Computed values

Crystal  Space group  System  expt.  Functional  Result
Zr2Pd3Au  P4mm, No. 99  -  -  r²SCAN  bulk modulus B0 165 GPa
(001)-oriented Al2BiSb surface  I-42d, No. 122  terminated by half a layer of Al, with BiSb beneath  -  r2SCAN+rVV10  energy separation of unfilled surface states below the conduction-band bottom 0.43 eV; isotropic part of the surface stress tensor (positive for tension) 0.4 N/m
CaSn3S4  Pm, No. 6  -  -  r2SCAN and r2SCAN+rVV10  refractive index n for polarisation along θ = 11° from z, φ = 180° from x 3.462; refractive index n for polarisation along θ = 79° from z, φ = 0° from x 3.686; refractive index for polarisation parallel to the b-axis 3.839
Cd2TeSe  P-4m2, No. 115  -  -  r2SCAN+rVV10  lightest principal electron mass 0.10 mₑ; maximum directional electron effective mass 0.10 mₑ; energy separation to the next conduction band at the CBM 2.24 eV; minimum interband spacing to the next-higher band over near-edge electron states 2.16 eV; abs(Ec↑ − Ec↓) 0.00 eV; mh* along the lightest direction 0.55 mₑ
InOAt  Pmmn, No. 59  -  -  r2SCAN shifted to the HSE06 gap + SOC  calculated absorption onset relative to the band gap 0.21 eV; threshold energy for direct absorption of 10 per micrometer 2.23 eV; α at 589 nm (direct transitions only) 8.0 per μm; theoretical maximum power conversion efficiency of a 0.5 μm thick solar cell from direct absorption 14.7 %
PdSe2(001) [Pbca]/SrMg2Bi2(0001) [P-3m1] stack  -  -  -  r2SCAN+rVV10  work of separation per unit area 0.582 J m⁻²; shortest interatomic distance across the interface 2.65 Å; interface dipole (ID) 0.589 eV
ScFe8Al3  P3m1  -  -  r²SCAN  largest sphere-integrated spin magnetisation 2.55 μ_B
SrIn7  Fm-3m, No. 225  -  -  r²SCAN  optical dielectric constant (real part, 633 nm) -33; ε2 at 633 nm 15
F-43m InSb(110) on I-42d CuGaS2(110)  -  -  -  r2SCAN+rVV10 with HSE06 band edges  valence band offset of the film with respect to the substrate 0.775 eV; conduction band offset of the film with respect to the substrate -1.32 eV
Ta2O5  Pmmn  -  Ta2O5 (Amm2): band gap 4.0 eV (powder, diffuse reflectance)  HSE12s  calculated largest energy gap near the Fermi level 3.985 eV; calculated gap between the highest occupied and lowest unoccupied levels 3.985 eV
C16H18Cl2N2OZn  P-1, No. 2  -  -  r2SCAN+rVV10  average partial charge on nitrogen by Bader partitioning -1.35 e; average partial charge on hydrogen by Bader partitioning 0.06 e; average partial charge on zinc by Bader partitioning 1.19 e; average partial charge on carbon by Bader partitioning 0.19 e; average partial charge on oxygen by Bader partitioning -1.16 e; average partial charge on chlorine by Bader partitioning -0.68 e
Fe2Ni5Pt5  C2/m, No. 12  -  -  r²SCAN  bare plasma frequency ωpl 4.91 eV; rms band velocity at the Fermi level 4.02 ×10⁵ m/s; product of resistivity and mean free path 11.1 ×10⁻¹⁶ Ω m²; smallest intraband plasma frequency 4.60 eV; plasma frequency along the direction where it is highest 5.18 eV; resistivity–mean free path product along the best axis 9.97 ×10⁻¹⁶ Ω m²
KAcSnS4  P21/m  -  -  r2SCAN+rVV10  energy offset between the first and second valence bands 0.22 eV
(10-13)-oriented Ti2InN surface  P63/mmc, No. 194  -  -  r²SCAN  WF 4.0 eV
TiTa2O6  P42/mnm, No. 136  -  -  r2SCAN+U  rigidity modulus 89.0 GPa; elastic modulus (E) 232 GPa; transverse contraction ratio 0.31; crystallographic density Dx 7.92 g/cm^3; bulk modulus −V(∂P/∂V) 199 GPa; A^U 1.7
HfMo5  Cmmm, No. 65  -  -  PBEsol  Debye characteristic temperature from elastic data 402.2 K